orthorhombic CdHgZn4Se2Te4 (C222, No. 21), m/n superlattice, m = 1, n = 1
functional: r2SCAN+SOC
remark: doubtful: it includes the strain energy of another functional's geometry
ΔHf: -0.41 eV/atom

SrCaI4 (P2/m), sheet, 2 layers
functional: HSE06+D3
average nearest-neighbor distance ⟨dNN⟩: 3.179 Å
height difference Δz between the highest and lowest atoms: 10.69 Å
mean interlayer spacing ⟨d⟩: 7.100 Å

gamma-copper(I) bromide (F-43m, No. 216)
functional: HSE06+D3
calculated minimum direct band gap: 2.22 eV
calculated band gap including spin-orbit coupling: 2.16 eV
D_calc: 5.36 g/cm³
formation energy ΔEcp relative to the most competing phases: -85 meV atom⁻¹
lab value: band gap 3.07 eV (zincblende, 4 K, two-photon absorption), density 5.26 g/cm³ (sphalerite, shock-synthesized, metastable contracted cell)

hexagonal tellurium trioxide (P6322, No. 182), at 300 kelvin
functional: r2SCAN
third-order force as a percentage of the second-order force for classical thermal displacements: 13
percent 4-phonon contribution to τ⁻¹ of heat-carrying phonons: 2
percentage contribution of tunneling to thermal conductivity: 0.00

tetragonal Rb2FeIF6 (I4/mmm, No. 139)
functional: r2SCAN+U
principal EFG component Vzz at the I site: 233 ×10²¹ V/m²
iodine electric field gradient (EFG) asymmetry parameter: 0.00
I quadrupolar coupling magnitude: 3879 MHz
highest zero-field quadrupole resonance frequency of the I nuclei: 1164 MHz

triclinic YMnGeO5 (P-1, No. 2), at 600 kelvin
functional: r2SCAN+U
median mean free path (MFP) of heat-conducting phonons: 5.1 nm
median group velocity of heat-carrying phonons: 2.9 km/s
median phonon scattering time for heat-carrying modes: 1.7 ps

orthorhombic La2YAu2Zn2Si4 (Immm, No. 71)
functional: r2SCAN
La 5d partial density of states at the Fermi level per eV per La atom: 0.66
La 4f partial density of states at the Fermi level per eV per La atom: 0.079
Y 4d partial density of states at the Fermi level per eV per Y atom: 0.93
Au 5d partial density of states at the Fermi level per eV per Au atom: 0.11
Zn 3d partial density of states at the Fermi level per eV per Zn atom: 0.017
Si 3p partial density of states at the Fermi level per eV per Si atom: 0.21

CaAuGaAl (Amm2)
functional: r2SCAN
density of states at the Fermi level: 0.26 per eV per atom

CdHF3 (P21/c)
functional: r2SCAN
mean Bader charge on cadmium atoms: 1.55 e
mean Bader charge on hydrogen atoms: 0.75 e
mean Bader charge on fluorine atoms: -0.77 e

trigonal NaCaUBr6 (P-31c, No. 163)
functional: r2SCAN+U
U magnetic moment: 2.79 μB

orthorhombic Co9CuPd2 (Immm, No. 71)
functional: EAM (force field)
vt (polycrystal): 2.394 km/s
elastic Debye temperature θD: 350.8 K

monoclinic Nb2V3Si4 (P21/c, No. 14)
functional: r2SCAN
D_calc: 5.97 g/cm³
formation energy ΔEcp relative to the most competing phases: -8 meV atom⁻¹
cohesive energy of the solid: 5.71 eV/atom
DOS(EF): 0.69 per eV per atom

triclinic LiHC2O2 (P-1, No. 2)
functional: r2SCAN + SOC
VB spin splitting: 0.00 meV
α (VB spin splitting): 0.00 eV Å
spin splitting ΔCB: 0.00 meV
spin-splitting coefficient αCB: 0.00 eV Å

tetragonal TiRh2Pd (P4/mmm, No. 123)
functional: r2SCAN
principal EFG component Vzz at the Pd site: -3.10 ×10²¹ V/m²
palladium electric field gradient (EFG) asymmetry parameter: 0.00
Pd quadrupolar coupling magnitude: 49.4 MHz
highest zero-field quadrupole resonance frequency of the Pd nuclei: 14.8 MHz

Cs3ZnSn4 (Pmmn)
functional: r2SCAN
ΔHf: -0.31 eV/atom

orthorhombic BaZnSe2 (Pnma, No. 62)
functional: r2SCAN+rVV10
a-axis hole effective mass: 1.1 m0
effective mass of holes in the c direction: 3.9 m0
b-axis hole effective mass: 8.1 m0

orthorhombic AgTlTe (Pnma, No. 62)
functional: PET-OMat-S (machine-learned potential)
V/N: 29.0 Å3/atom
lab value: volume 27.63 Å³/atom (diffraction)

monoclinic CsAgSn2O3 (C2, No. 5)
functional: PBEsol
min. optical phonon freq. at Γ (imag. as negative): 28.04 cm^-1
mean electronic dielectric constant ε∞: 5.798
polarization-averaged long-wavelength refractive index: 2.408

triclinic Sn2OS3 (P-1, No. 2)
functional: r2SCAN+rVV10
ΔHf: -0.76 eV/atom

Ta2O5 (110) covered by La2BiO2 (103)
functional: r2SCAN+rVV10
remark: this method failed a lab check: work of separation
separation work: 1.29 J/m2

tetragonal Tl2BaSnSe4 (I-42m, No. 121)
functional: r2SCAN+rVV10 shifted to the HSE06 gap
refractive index perpendicular to the c axis at 589 nm: 3.46
index of refraction for c-polarized light (589 nm): 3.10

WRe2S2Se4 (P3m1)
functional: r2SCAN+D3(BJ)
ΔHf: -0.39 eV/atom

cubic NbIrCoCu (F-43m, No. 216)
functional: MACE-MPA-0 (machine-learned potential)
V/N: 14.0 Å3/atom

rhombohedral ZnAlInTiO6 (R3, No. 146)
functional: DSH
calculated bandgap: 5.79 eV

tetragonal BaSm2PtO5 (P4/mbm, No. 127)
functional: r2SCAN
remark: 4f levels left out
linear pressure coefficient of Eg: 5.7 meV/GPa
calculated bandgap volume deformation potential αV: -0.81 eV
calculated direct-gap volume deformation potential aV: -1.41 eV
bulk modulus −V(∂P/∂V): 143 GPa

orthorhombic Sr2AuSb (Amm2, No. 38)
functional: LDA
elastic Debye temperature θD: 199.1 K

Sr3AlP3 (Cmce), S on P's site, site 16g at 0.16 0.2 0.62
functional: HSE06
remark: further charges may be stable
(+1/0) donor level above the valence band: 1.76 eV
(+1/0) donor level below the conduction band: 0.03 eV

Sr2PdZn5 (Cmcm)
functional: r2SCAN
ρλ product along the least favorable axis: 23.0 ×10⁻¹⁶ Ω m²

monoclinic CsKCo2Br6 (C2/c, No. 15)
functional: r2SCAN+U+rVV10
principal EFG component Vzz at the Cs site: 4.51 ×10²¹ V/m²
cesium electric field gradient (EFG) asymmetry parameter: 0.37
Cs quadrupolar coupling magnitude: 0.374 MHz
highest zero-field quadrupole resonance frequency of the Cs nuclei: 0.079 MHz
principal EFG component Vzz at the K site: -0.74 ×10²¹ V/m²
potassium electric field gradient (EFG) asymmetry parameter: 0.33

tetragonal BaMn2Sb2 (I4/mmm, No. 139)
functional: vdW-DF3-opt2
calculated bandgap: 0.09 eV
lab value: band gap 0.41 eV (tetragonal ThCr2Si2-type, four-probe electrical resistivity)

CrRh2 (P63/mmc)
functional: r2SCAN
average chromium spin moment with its induced spin polarisation included: 1.88 μB

trigonal TlGeAsO6 (P312, No. 149)
functional: r2SCAN
mean Bader charge on thallium atoms: 1.80 e
mean Bader charge on germanium atoms: 2.56 e
mean Bader charge on arsenic atoms: 2.89 e
mean Bader charge on oxygen atoms: -1.21 e